First-principles data

HSE06+SOC run on InAgGeSe4 in I-4, electrons finished: highest power factor over relaxation time (300 K) = 1.6 ×10¹⁰ W/(m K² s), highest power factor over relaxation time (600 K) = 4.2 ×10¹⁰ W/(m K² s), highest power factor over relaxation time (900 K) = 7.5 ×10¹⁰ W/(m K² s)
HSE06+D3 run on tetragonal BiOCl finished: volume = 18.0 Å³/atom; vs experiment: volume 18.52 Å³/atom (diffraction)
r2SCAN+U run on FeMg30SrO32 in P4/mmm finished: electron mass (in the ab plane) = 0.37 m_e, electron mass (along c) = 0.39 m_e
r2SCAN run on Ga6In2As5Sb3 in P3m1, As-site Ge (site 3 of 5), 1 out of 15 (remark: doubtful) finished: substitution energy = 0.96 eV